First-principles data

- Ge3LaV (P63/mmc): r²SCAN B0 90 GPa
- Ir2NiSc3Sn3 (P-62m): GGA-PBEsol B0 136 GPa
- rock-salt FNa (Fm-3m): OFR2 B0 54 GPa; vs expt.: bulk modulus = 48.5 GPa
- Au3Pt2 (R-3m): r²SCAN B0 193 GPa
- MnAlSiO5 (Pnnm): r2SCAN+U B0 135 GPa
- O2SnZn (C2/m): r²SCAN B0 48 GPa
- Y3Sc2InN6 (P2/m): PET-MAD-S 1.6 (machine-learned potential) B0 164 GPa
- CFKO3Zn (P-6c2): r²SCAN B0 62 GPa
- Au3Rh3Sc2 (Pmmm): r²SCAN B0 173 GPa
- CdCu2GeS2Se2 (P-42m), superlattice, 2/2 stacking: PET-OMAD-S (machine-learned potential) B0 70 GPa
- La3PdRh (P21/c): r²SCAN B0 48 GPa
- Co3Al2Se6 (R3): MACE-MPA-0 (machine-learned potential) B0 46 GPa
- BiInSnO6 (P42nm): r²SCAN B0 175 GPa
- Sr2CuAu6Al (C2/m): r²SCAN B0 74 GPa
- Mg2MoN4Sr (Pmn21): r²SCAN B0 105 GPa
- KNdS2 (R-3m): r2SCAN+rVV10 B0 45 GPa